Calculated properties

PBEsol+DMFT predicts that monoclinic Ca2CoNi3 [C2/m, monoclinic] (uniaxially strained by +3.6% along [010]) has a γel of 25.440 mJ/(mol K²).

DFT (r2SCAN) gives cubic CaMgIn2 [Fm-3m, cubic] a vibrational contribution to the entropy at 50 K of 30.0 J/(mol K), a vibrational contribution to the entropy at 100 K of 72.4 J/(mol K), a vibrational contribution to the entropy at 200 K of 132.0 J/(mol K), a vibrational contribution to the entropy at 298 K of 169.6 J/(mol K), a vibrational contribution to the entropy at 600 K of 238.0 J/(mol K) and a vibrational contribution to the entropy at 1000 K of 288.8 J/(mol K).

DFT-PBEsol gives cubic NbIrPb [F-43m, cubic] a lowest zone-center optical phonon frequency (negative if imaginary) of 158.2 1/cm, an average linear thermal expansion coefficient at 300 K of 6.575 ppm/°C, a mode-averaged Grüneisen parameter at T = 300 K of 1.778, a Cp(300 K) of 72.24 J/(mol K) and a 298.15 K entropy of 109.59 J/(mol K).

DFT (r2SCAN) predicts that triclinic Cu2PdO4 [P-1, triclinic] has a vibrational contribution to the entropy at 50 K of 6.3 J/(mol K), a vibrational contribution to the entropy at 100 K of 29.4 J/(mol K), a vibrational contribution to the entropy at 200 K of 84.0 J/(mol K), a vibrational contribution to the entropy at 298 K of 133.0 J/(mol K), a vibrational contribution to the entropy at 600 K of 239.4 J/(mol K) and a vibrational contribution to the entropy at 1000 K of 324.8 J/(mol K).

DFT (r2SCAN) predicts that MnPt6Ag [P4/mmm] has an E above hull of 27 meV/atom, a cohesive energy Ec of 5.28 eV atom⁻¹, a N(EF) of 0.81 per eV per atom, a γ_bare of 15.28 mJ/(mol K²), a mass per unit volume of 18.1 g/cm^3 and a formation energy per atom including spin-orbit coupling of -0.238 eV atom⁻¹.

DFT (r2SCAN) predicts that monoclinic Tm2Fe2Si2C [C2/m, monoclinic] has an E above hull of 0.0 meV/atom, a N(EF) of 0.34 per eV per atom, a γ_bare of 5.60 mJ/(mol K²), a mass per unit volume of 8.19 g/cm^3 and a net magnetic moment excluding 4f moments of 0.00 μB per formula unit.

PBEsol+DMFT predicts that V5S2Se4Te4 [P3m1] has a γel of 71.46 mJ/(mol K²).

DFT (r2SCAN) predicts that hexagonal SrPtZn [P6_3/mmc, hexagonal] has an E above hull of 0.0 meV/atom, a cohesive energy Ec of 3.76 eV atom⁻¹, a N(EF) of 0.36 per eV per atom, a γ_bare of 2.55 mJ/(mol K²), a mass per unit volume of 8.20 g/cm^3 and a formation energy per atom including spin-orbit coupling of -0.744 eV atom⁻¹.

r2SCAN+rVV10 predicts that tetragonal In2SnBi [P4mm, tetragonal] has an E above hull of 122 meV/atom, a cohesive energy Ec of 2.72 eV atom⁻¹, a N(EF) of 0.51 per eV per atom, a γ_bare of 4.84 mJ/(mol K²), a mass per unit volume of 8.36 g/cm^3 and a formation energy per atom including spin-orbit coupling of 0.098 eV atom⁻¹.

DFT-PBEsol predicts that orthorhombic TaAu [Pmmn, orthorhombic] has a lowest zone-center optical phonon frequency (negative if imaginary) of 103.6 1/cm, an average linear thermal expansion coefficient at 300 K of 8.068 ppm/°C, a mode-averaged Grüneisen parameter at T = 300 K of 2.215, a Cp(300 K) of 49.96 J/(mol K) and a 298.15 K entropy of 82.06 J/(mol K).

DFT (r2SCAN) gives hexagonal Hf4SnC3 [P6_3/mmc, hexagonal] an E above hull of 0.0 meV/atom, a cohesive energy Ec of 7.43 eV atom⁻¹, a N(EF) of 0.27 per eV per atom, a γ_bare of 5.12 mJ/(mol K²), a mass per unit volume of 12.09 g/cm^3 and a formation energy per atom including spin-orbit coupling of -0.983 eV atom⁻¹.

PBEsol+DMFT gives tetragonal Zr2PdCu [P4/mmm, tetragonal] (uniaxially strained by -1% along [110]) a γel of 11.464 mJ/(mol K²).

r2SCAN, harmonic gives orthorhombic CaHfO3 [Pnma] an upper edge divided by lower edge of the lowest-frequency gap in the r2SCAN phonon spectrum (set to 1 without a gap) of 1.2, a r2SCAN ZPE of 60.0 meV/atom and a r2SCAN phonon entropy Sph(298 K) of 106.0 J/(mol K). Measurements on CaHfO3 (Pnma) find a standard entropy of 100.5 J/(mol K) (298 K).

r2SCAN+rVV10 predicts that orthorhombic La2Rh3Bi5 [Cmc2_1, orthorhombic] has an E above hull of 35 meV/atom, a cohesive energy Ec of 4.47 eV atom⁻¹, a N(EF) of 0.39 per eV per atom, a γ_bare of 9.2 mJ/(mol K²), a mass per unit volume of 11.11 g/cm^3 and a formation energy per atom including spin-orbit coupling of -0.567 eV atom⁻¹.

DFT (r2SCAN) gives tetragonal ScPd9Te2 [P4/mmm, tetragonal] an E above hull of 82 meV/atom, a cohesive energy Ec of 4.19 eV atom⁻¹, a N(EF) of 0.69 per eV per atom, a γ_bare of 19.6 mJ/(mol K²), a mass per unit volume of 10.61 g/cm^3 and a formation energy per atom including spin-orbit coupling of -0.391 eV atom⁻¹.

DFT (r2SCAN) predicts that orthorhombic LaMn6Al6 [Imm2, orthorhombic] has an E above hull of 53 meV/atom, a cohesive energy Ec of 3.73 eV atom⁻¹, a N(EF) of 0.53 per eV per atom, a γ_bare of 16.2 mJ/(mol K²) and a mass per unit volume of 4.93 g/cm^3.

DFT (r2SCAN) predicts that MnAuGa [P-6m2] has an E above hull of 41 meV/atom, a cohesive energy Ec of 3.41 eV atom⁻¹, a N(EF) of 0.33 per eV per atom, a γ_bare of 2.34 mJ/(mol K²), a mass per unit volume of 10.78 g/cm^3 and a formation energy per atom including spin-orbit coupling of -0.261 eV atom⁻¹.

DFT (r2SCAN) gives monoclinic Ba5YO6 [C2/m, monoclinic] an E above hull of 33 meV/atom, a cohesive energy Ec of 5.47 eV atom⁻¹, a N(EF) of 0.16 per eV per atom, a γ_bare of 4.7 mJ/(mol K²) and a mass per unit volume of 6.16 g/cm^3.

r2SCAN+rVV10 gives Ga4BiAs3 [P-43m] an E above hull of 57 meV/atom, a cohesive energy Ec of 3.26 eV atom⁻¹, a N(EF) of 0.001 per eV per atom, a γ_bare of 0.024 mJ/(mol K²), a mass per unit volume of 6.02 g/cm^3 and a formation energy per atom including spin-orbit coupling of -0.265 eV atom⁻¹.

DFT (r2SCAN) predicts that orthorhombic iron platinum (FePt) [Pmma, orthorhombic] has an E above hull of 41 meV/atom, a cohesive energy Ec of 5.47 eV atom⁻¹, a N(EF) of 0.52 per eV per atom, a γ_bare of 2.46 mJ/(mol K²), a mass per unit volume of 14.88 g/cm^3 and a formation energy per atom including spin-orbit coupling of -0.286 eV atom⁻¹. In the lab, FePt (P4/mmm) shows a formation enthalpy of -0.2384 eV/atom (high-temperature direct synthesis calorimetry). In the lab, FePt (P4/mmm) shows a density of 15.5 g/cm³ (equiatomic permanent-magnet alloy).

PBEsol+DMFT gives orthorhombic Co3In2Ge [Cmmm, orthorhombic] a γel of 15.042 mJ/(mol K²).

DFT (r2SCAN) gives Cu3Sb (Cu → Ag substitution at 4 of 18 Cu sites) (remark: it fails the test of stability) a reaction volume change ΔV/V0 (elements → compound) of -7.13 %, an enthalpy of formation from the elements of 0.116 eV/atom and an E(compound) − E(competing phases) of 0.11 eV/atom.

DFT (r2SCAN) gives NiSb3:Cu,In (2 Cu_Ni per 8 Ni sites, 5 In_Sb per 24 Sb sites) (remark: it fails the test of stability) a reaction volume change ΔV/V0 (elements → compound) of -4.65 %, an enthalpy of formation from the elements of -0.109 eV/atom and an E(compound) − E(competing phases) of 0.079 eV/atom.

DFT (r2SCAN) predicts that LaNiIrSnP [P4/nmm] has an E above hull of 80 meV/atom, a cohesive energy Ec of 5.31 eV atom⁻¹, a N(EF) of 0.56 per eV per atom, a γ_bare of 6.60 mJ/(mol K²), a mass per unit volume of 9.59 g/cm^3 and a formation energy per atom including spin-orbit coupling of -0.829 eV atom⁻¹.